r2SCAN gives Ca2Ni4ZnGe3 (P-4m2) an elastic stiffness constant C11 of 163 GPa, an elastic stiffness constant C12 of 52.4 GPa, an elastic stiffness constant C13 of 97.1 GPa, an elastic stiffness constant C33 of 136 GPa, an elastic stiffness constant C44 of 45.4 GPa and an elastic stiffness constant C66 of 24.5 GPa.
r2SCAN gives SrRu2Al10 (Cmcm) a shear modulus of elasticity of 72.1 GPa, a Young's modulus of 178 GPa, a Poisson's ratio of 0.23, a ρ_calc of 4.31 g cm⁻³, a bulk modulus of elasticity of 111 GPa and a universal anisotropy factor A_U of 0.09.
r²SCAN+rVV10 gives SbN2F5 (Immm) an elastic stiffness constant C44 of 1.7 GPa, an elastic stiffness constant C55 of 8.6 GPa and an elastic stiffness constant C66 of 6.6 GPa.
r²SCAN+U predicts that AlTi2O5 (Cmcm) (remark: the magnetic order is undecided) has a magnetic moment per atom of 0.12 μB per atom.
ensemble Monte Carlo (on r²SCAN's valleys corrected by HSE06) predicts that Li2GeSe3 (Cc) (remark: still rising where the simulation ends) has a maximum of the electron velocity–field curve of 0.44 10⁷ cm/s.
r2SCAN predicts that CsCl-type TmAu (Pm-3m) (remark: metallic, and in good metals electrons carry most of the heat) has a K/G of 2.72, a speed of sound (longitudinal) of 3.34 km s⁻¹, a shear sound velocity of 1.66 km s⁻¹, a mean sound speed of 1.87 km s⁻¹, a θ_Debye of 199 K and a minimum lattice thermal conductivity κ_min of 0.48 W m⁻¹ K⁻¹.
r2SCAN predicts that CaSiO3 (C2/m) has an electron effective mass for density of states calculations of 0.49 m0, a N_c at room temperature of 8.7e+18 cm⁻³, an energy separation to the next conduction band of 0.91 eV, a m_h* of 4.0 m0, a density-of-states mass m_d* for holes of 7.0 m0 and a N_V (300 K) of 4.7e+20 cm⁻³.
HSE06 predicts that MgPdCuGa (F-43m) has a frequency of the lowest Γ-point optical mode (negative values denote imaginary frequencies) of 105.5 1/cm.
r²SCAN+U gives Co3Fe(PO4)4(010) surface (Pm) (2 O termination above CoFeP2O4 and, on the other side, 2 O termination above Co2P2O4) an averaged surface energy E_surf of 0.37 J/m2, an occupied surface-state level above the bulk VBM of 0.31 eV and a mean tensile surface stress averaged over in-plane directions of -0.5 N/m.
r2SCAN predicts that RbBa2TaO5 (Immm) has an E_hull of 4 meV atom⁻¹, an E_coh of 5.91 eV per atom, a ρ_calc of 6.44 g cm⁻³ and a ΔH_f (incl. SOC) of -2.915 eV per atom.
r2SCAN gives Ca4Zn (I4/mmm) a Re ε_r at 633 nm wavelength of -9.2 and an imaginary dielectric function ε_2(633 nm) of 4.5.
r2SCAN predicts that SrCoAl2 (Cmcm) has a d_NN(Co–Al) of 2.47 Å and a d_NN(Sr–Co) of 3.04 Å.
r2SCAN gives AuGe13Si17P (Pm) an Au 5d PDOS at E_F (states/eV/Au atom) of 0.17, a Ge 4s PDOS at E_F (states/eV/Ge atom) of 0.011, a Ge 4p PDOS at E_F (states/eV/Ge atom) of 0.027, a Si 3p PDOS at E_F (states/eV/Si atom) of 0.071 and a P 3p PDOS at E_F (states/eV/P atom) of 0.16.
r2SCAN predicts that Sr2PdPtAs2 (Pc) has a DOS within ~0.4 eV of E_F of 0.405 states/eV per atom, a highest Γ-point phonon frequency of the simulation cell of 215.2 1/cm and an enthalpy of mixing ΔH_mix from the I41md end members SrPtAs and SrPdAs of -2.546 meV atom⁻¹.
r2SCAN gives Mg4ZrAg (P4/mmm) a ΔE_f of -0.07 eV per atom.
r2SCAN gives Y2Cu4AlSi3 (P-4m2) a perceptual lightness L* of 74, a colour parameter a* of 4, a CIELAB b* of -4 and a C* value in CIELAB color space of 5.
BEEF-vdW gives MgSc2O4 (Imma) a theoretical electronic band gap of 4.20 eV.
r2SCAN gives V4Fe3Ru (P4/mmm) a bare intraband plasma frequency ħω_p of 4.19 eV, a lowest-energy plasmon of 12.91 eV, a total solar absorptance of an opaque surface of 39 %, a T_lum (film thickness 10 nm) of 19 %, a width of the hyperbolic frequency range of 0.00 eV and an interband ε_2 averaged over 800–2500 nm of 41.
HSEsol gives Cs2Cd3Te4 (Ibam) a theoretical smallest valence-to-conduction band separation at the same k-point of 2.40 eV, a theoretical band gap including spin-orbit coupling of 2.15 eV, a ρ_calc of 5.46 g cm⁻³ and an energy above the convex hull of competing phases of -18 meV atom⁻¹. Experimentally, it has a band gap of 2.45 eV (single crystal, direct, undoped). Experimentally, Cs2Cd3Te4 (phase not stated) has a density of 5.54 g/cm³.
r²SCAN with HSE06 band edges predicts that N on O's site in alpha-TeO2 (P41212) has a ZPL energy for electron capture by the 0 charge state of 2.91 eV, a relaxation energy E_rel (electron capture, initial charge 0) of 1.05 eV, a mean phonon energy ħω for electron capture at q = 0 of 44 meV, a lower bound to the Huang-Rhys S factor for electron capture at a centre in charge state 0 of 23.9, a classical ΔE_b for nonradiative electron capture at charge 0 of 0.83 eV and a free-to-bound emission peak (radiative electron capture, initial q = 0) of 1.86 eV.
r2SCAN predicts that SrScMg2In4 (R-3m) has a Re ε_r at 633 nm wavelength of -0.42 and an imaginary dielectric function ε_2(633 nm) of 24.
r²SCAN+rVV10 with HSE06 band edges gives an O_{Cl} center in TaI2Cl3 (P-1) (Wyckoff 2i, at 0.1 0.78 0.61 in direct coordinates) a ZPL energy for electron capture by the 0 charge state of 1.31 eV, a relaxation energy E_rel (electron capture, initial charge 0) of 0.61 eV, a mean phonon energy ħω for electron capture at q = 0 of 19 meV, a lower bound to the Huang-Rhys S factor for electron capture at a centre in charge state 0 of 32.3, a classical ΔE_b for nonradiative electron capture at charge 0 of 0.20 eV and a free-to-bound emission peak (radiative electron capture, initial q = 0) of 0.70 eV.
r2SCAN gives SrTiO3 (R-3) (under biaxial strain of -1.5% in the (10-10) plane) (remark: without LO-TO splitting) a highest optical phonon frequency at Γ of 711 1/cm. Experiment gives unstrained SrTiO3 (cubic perovskite, Pm-3m) a highest zone-centre phonon of 544 cm⁻¹ (single crystal, 300 K, infrared ellipsometry).
r2SCAN gives Ca2MgPt3Zn4 (P-4m2) a mean Bader effective charge Q_B of Ca of 1.43 e, a mean Bader effective charge Q_B of Mg of 1.53 e, a mean Bader effective charge Q_B of Pt of -1.53 e and a mean Bader effective charge Q_B of Zn of 0.04 e.
r²SCAN with HSE06 band edges predicts that a Cu_{i} center in hexagonal diamond Si (P63/mmc) has a donor level (+/0) above E_v of 0.83 eV and a donor level (+/0) below E_c of 0.14 eV. In the lab, Si (Fd-3m) shows a defect level below the conduction band of 0.15 eV (for Cu, donor, interstitial Cu).
GW (G0W0 from r²SCAN) gives colquiriite-type LiCaGaF6 a theoretical electronic band gap of 11.76 eV.
r²SCAN+rVV10 predicts that MgMnGa4Se8 (P-4) has a ρ_calc of 4.72 g cm⁻³, an energy above the convex hull of competing phases of 0 meV atom⁻¹ and an E_coh of 3.63 eV per atom.
r2SCAN predicts that B2 HoRh has a current spin polarisation (positive for majority spin) of 0.00 %, a smallest principal value of the plasma frequency tensor of 4.60 eV, a highest Drude plasma frequency along any direction of 4.60 eV, a bulk resistivity times mean free path, ρ_0λ of 14.9 10⁻¹⁶ Ω m², a ρλ figure of merit along the optimum axis of 14.9 10⁻¹⁶ Ω m² and a ρ_0λ along the worst transport axis of 14.9 10⁻¹⁶ Ω m².
r2SCAN predicts that Cr2N (P2/c) has a magnitude of the N quadrupole coupling constant of 0.321 MHz and a highest NQR transition frequency for N of 0.280 MHz.
r2SCAN gives LaYMo2N6 (Pm) (ε_[001] = -1.2%, uniaxial) a lattice parameter a of 5.678 Å, a unit-cell parameter b of 3.790 Å, a unit-cell parameter c of 7.853 Å, a ρ_calc of 5.214 g cm⁻³, an avg. NN distance r_NN of 1.956 Å and a minimum first-shell distance around Y of 2.319 Å.
r2SCAN predicts that Gd3Sc5O12 (Ia-3d) has a first moment of the normalized gadolinium partial phonon density of states of 120 1/cm, a first moment of the normalized scandium partial phonon density of states of 309 1/cm and a first moment of the normalized oxygen partial phonon density of states of 401 1/cm.
HSE06 predicts that Cu2InSbS4 (Cmc21) has a theoretical electronic band gap of 1.10 eV.